First-principles data

1. SnO4Se in Ima2, No. 46: r²SCAN cell volume per atom 14.5 Å³/atom
2. Al2Co in I4/mmm, No. 139, cell parameters taken from RuAl2: r2SCAN+SOC magnetic moment 0.33 μB/atom
3. Pd2Ni3Nb in Cmmm, No. 65: r²SCAN C44 105 GPa, C55 122 GPa, C66 93.2 GPa
4. AuSeO3Cl in P-1, No. 2: r2SCAN+rVV10 calculated bandgap 1.70 eV
5. PdAg4Au5 in P4/mmm: r²SCAN formation enthalpy -0.09 eV/atom
6. lithium peroxide (LiO) in P-6m2, No. 187, neutral O monovacancy, 48-atom simulation cell: HSE calculated widest band gap in the vicinity of the Fermi level 4.203 eV, calculated occupied-unoccupied gap 4.203 eV; vs experiment: undoped LiO (P63/mmc): optical gap = 3.0 eV (powder, 295 K, UV/Vis diffuse reflectance)
7. stack with a mixed oxide of europium (50%) and holmium (50%) between amorphous SiO2 and amorphous HfO2: r²SCAN (remark: a learned potential made the glass) gate threshold voltage shift -0.386 V, additional thickness 2.61 Å, formation energy E_f per cation (crystalline oxide reference) -0.129 eV
8. GaSrLi in I4/mmm, No. 139: r²SCAN magnitude of e²qQ/h at the Sr site 12.9 MHz, max. NQR freq. (Sr) 2.15 MHz, principal EFG component V_zz at the Ga site -3.29 ×10²¹ V/m², EFG asymmetry (Ga) 0.00, magnitude of e²qQ/h at the Ga site 13.6 MHz, max. NQR freq. (Ga) 6.81 MHz